r2SCAN meta-GGA predicts that Ho₂Sn₂O₇ pyrochlore has a cell volume per atom of 12.6 A^3/atom.
r2SCAN meta-GGA predicts that PtScTaO6 in P42nm has a cell volume per atom of 11.6 A^3/atom.
r2SCAN meta-GGA predicts that Mg₁₆PtZn₁₂ in Cm has a cell volume per atom of 17.8 A^3/atom.
Experiment gives K2WO4 (C2/m) a volume of 18.36 Å³/atom (diffraction). r2SCAN meta-GGA predicts that K₂WO₄ in C2/m has a cell volume per atom of 18.3 A^3/atom.
r2SCAN meta-GGA gives Zr10GeSb6 in P-31m a cell volume per atom of 21.8 A^3/atom.
r2SCAN meta-GGA predicts that La₂Ti₄CoIr₃ in Amm2 has a cell volume per atom of 19.4 A^3/atom.
r2SCAN+rVV10 gives C₁₂H₉Cl₃INO in P1̄ a cell volume per atom of 12.9 A^3/atom.
HSE06 hybrid DFT gives LiSi₂As₃ in Imm2 a cell volume per atom of 21.4 A^3/atom.